{"compound": "SrMg4Ag2", "space_group": "P42/mnm", "method": "r2SCAN", "energy above hull [meV/atom]": 0.0, "cohesive energy [eV/atom]": 2.25, "states at Fermi level [per eV per atom]": 0.41, "unenhanced Sommerfeld coefficient [mJ/(mol K²)]": 6.72, "density [g/cm³]": 3.99}
{"compound": "LaYNi2Ge4", "space_group": "Amm2", "method": "r2SCAN", "energy above hull [meV/atom]": 5, "cohesive energy [eV/atom]": 4.88, "states at Fermi level [per eV per atom]": 0.42, "unenhanced Sommerfeld coefficient [mJ/(mol K²)]": 8.00, "density [g/cm³]": 7.15}
{"compound": "CaPd4", "space_group": "Imma", "method": "r2SCAN", "energy above hull [meV/atom]": 78, "cohesive energy [eV/atom]": 4.08, "states at Fermi level [per eV per atom]": 0.75, "unenhanced Sommerfeld coefficient [mJ/(mol K²)]": 8.85, "density [g/cm³]": 9.12}
{"compound": "La4Cu3In", "space_group": "Pmm2", "method": "r2SCAN", "energy above hull [meV/atom]": 62, "cohesive energy [eV/atom]": 3.96, "states at Fermi level [per eV per atom]": 0.81, "unenhanced Sommerfeld coefficient [mJ/(mol K²)]": 15.20, "density [g/cm³]": 6.69}
{"compound": "Y4Co2Pd", "space_group": "Cm", "method": "r2SCAN", "energy above hull [meV/atom]": 102, "cohesive energy [eV/atom]": 4.52, "states at Fermi level [per eV per atom]": 0.69, "unenhanced Sommerfeld coefficient [mJ/(mol K²)]": 11.34, "density [g/cm³]": 5.83}
{"compound": "Pd9Cu2Sn", "space_group": "P4/mmm", "method": "r2SCAN", "energy above hull [meV/atom]": 31, "cohesive energy [eV/atom]": 4.19, "states at Fermi level [per eV per atom]": 0.86, "unenhanced Sommerfeld coefficient [mJ/(mol K²)]": 24.2, "density [g/cm³]": 11.28, "formation energy with spin-orbit coupling [eV/atom]": -0.190}
{"compound": "Zr4Rh", "space_group": "I4/m", "method": "r2SCAN", "energy above hull [meV/atom]": 19, "cohesive energy [eV/atom]": 5.98, "states at Fermi level [per eV per atom]": 1.03, "unenhanced Sommerfeld coefficient [mJ/(mol K²)]": 12.20, "density [g/cm³]": 7.48}
{"compound": "PbAcO", "space_group": "P4/nmm", "method": "r2SCAN+rVV10", "energy above hull [meV/atom]": 0.0, "cohesive energy [eV/atom]": 5.60, "states at Fermi level [per eV per atom]": 0.20, "unenhanced Sommerfeld coefficient [mJ/(mol K²)]": 1.41, "density [g/cm³]": 9.61, "formation energy with spin-orbit coupling [eV/atom]": -2.356}
{"compound": "Mn2P", "space_group": "Pnma", "method": "r2SCAN", "energy above hull [meV/atom]": 0.0, "cohesive energy [eV/atom]": 3.83, "states at Fermi level [per eV per atom]": 0.25, "unenhanced Sommerfeld coefficient [mJ/(mol K²)]": 1.77, "density [g/cm³]": 6.50, "measured": "Mn2P (P-62m): Sommerfeld coefficient 23.7 mJ/(mol K²) (by adiabatic calorimetry), density 6.333 g/cm³ (X-ray)"}
{"compound": "CrPd3Au2", "space_group": "Cmmm", "method": "r2SCAN", "energy above hull [meV/atom]": 1, "cohesive energy [eV/atom]": 3.93, "states at Fermi level [per eV per atom]": 0.78, "unenhanced Sommerfeld coefficient [mJ/(mol K²)]": 10.98, "density [g/cm³]": 13.49, "formation energy with spin-orbit coupling [eV/atom]": -0.170}
{"compound": "LuH3", "space_group": "P-3c1", "method": "r2SCAN", "energy above hull [meV/atom]": 0.0, "cohesive energy [eV/atom]": 3.52, "states at Fermi level [per eV per atom]": 0.013, "unenhanced Sommerfeld coefficient [mJ/(mol K²)]": 0.12, "density [g/cm³]": 8.61, "measured": "density 8.36 g/cm³ (hexagonal)"}
{"compound": "CaCu10In", "space_group": "Pmmm", "method": "r2SCAN", "energy above hull [meV/atom]": 70, "cohesive energy [eV/atom]": 3.65, "states at Fermi level [per eV per atom]": 0.35, "unenhanced Sommerfeld coefficient [mJ/(mol K²)]": 10.0, "density [g/cm³]": 7.67}
{"compound": "Rh2NiSb", "space_group": "P4/mmm", "method": "r2SCAN", "energy above hull [meV/atom]": 54, "cohesive energy [eV/atom]": 4.75, "states at Fermi level [per eV per atom]": 0.32, "unenhanced Sommerfeld coefficient [mJ/(mol K²)]": 3.00, "density [g/cm³]": 11.11, "formation energy with spin-orbit coupling [eV/atom]": -0.222}
{"compound": "ZrPdZn4", "space_group": "P6/mmm", "method": "r2SCAN", "energy above hull [meV/atom]": 26, "cohesive energy [eV/atom]": 3.00, "states at Fermi level [per eV per atom]": 0.27, "unenhanced Sommerfeld coefficient [mJ/(mol K²)]": 3.78, "density [g/cm³]": 8.25}
{"compound": "La4BiSb2As", "space_group": "P2/m", "method": "r2SCAN+rVV10", "energy above hull [meV/atom]": 26, "cohesive energy [eV/atom]": 5.03, "states at Fermi level [per eV per atom]": 0.06, "unenhanced Sommerfeld coefficient [mJ/(mol K²)]": 1.20, "density [g/cm³]": 6.64, "formation energy with spin-orbit coupling [eV/atom]": -1.522}
{"compound": "Hf3Mo2Ga3", "space_group": "P63/mcm", "method": "r2SCAN", "energy above hull [meV/atom]": 0.0, "cohesive energy [eV/atom]": 5.33, "states at Fermi level [per eV per atom]": 0.36, "unenhanced Sommerfeld coefficient [mJ/(mol K²)]": 6.88, "density [g/cm³]": 11.13, "formation energy with spin-orbit coupling [eV/atom]": -0.478}